Computed values

Calculations on orthorhombic HgSO4 (mercuric sulfate) (Pmn2_1, No. 31) with r2SCANh yield a cell volume per atom of 12.7 A^3/atom. In experiments on it, the volume is 12.65 Å³/atom (diffraction).

Calculations on rhombohedral Tl3BaInI6 (R3c, No. 161) with r2SCAN+rVV10 yield a cell volume per atom of 42.6 A^3/atom.

With r2SCAN meta-GGA, we obtain for rhombohedral AlInGa2SbAs3 (R3m, No. 160) (superlattice with 1/1 periodicity) a cell volume per atom of 25.7 A^3/atom.

Calculations on FeO (Ama2) with r2SCAN+U yield a cell volume per atom of 10.1 A^3/atom. In the lab, FeO (R-3m) shows a volume of 10.07 Å³/atom (8 K, diffraction).

Calculations on B2 MgY (Pm-3m) with PET-OMat-S (machine-learned potential) yield a cell volume per atom of 27.4 A^3/atom. Measurements on it find a volume of 27.20 Å³/atom (diffraction).

With r2SCAN meta-GGA, we obtain for orthorhombic YRhSi2 (Cmcm, No. 63) a cell volume per atom of 17.7 A^3/atom.

Calculations on Ga2AlN3 (P3m1) (+1.2% uniaxial strain along [11-20]) with PET-MAD-S 1.6+D3(BJ) (machine-learned potential) yield a cell volume per atom of 11.0 A^3/atom.

Calculations on LiBiO2 (C2/c) with HSE06 hybrid DFT yield a cell volume per atom of 19.0 A^3/atom. In experiments on LiBiO2 (Ibam), the volume is 14.51 Å³/atom (diffraction).

With HSE06+D3, we obtain for chalcopyrite-type zinc silicon phosphide a cell volume per atom of 18.4 A^3/atom.

Calculations on hexagonal UN (uranium nitride) (P6_3/mmc, No. 194) (ISPIN = 1) with r2SCAN meta-GGA yield a cell volume per atom of 14.3 A^3/atom. Experimentally, UN (Fm-3m) has a volume of 14.56 Å³/atom (diffraction).

Calculations on monoclinic In2CrF4 (C2/m, No. 12) with r2SCAN+U yield a cell volume per atom of 19.7 A^3/atom.

With PET-MAD-S 1.6+D3(BJ) (machine-learned potential), we obtain for Nowotny–Juza lithium zinc arsenide a cell volume per atom of 16.7 A^3/atom.

Calculations on monoclinic Rb3PbBi3 (Cm, No. 8) with r2SCAN meta-GGA yield a cell volume per atom of 45.0 A^3/atom.

Calculations on rhombohedral CdMgTe2 (R3m, No. 160) with GGA-PBE yield a cell volume per atom of 35.3 A^3/atom.

With GGA-PBE, we obtain for K4CuAs2 (R-3m) a cell volume per atom of 36.5 A^3/atom.

Calculations on cubic TcIr7 (Fm-3m, No. 225) with r2SCAN meta-GGA yield a cell volume per atom of 14.2 A^3/atom.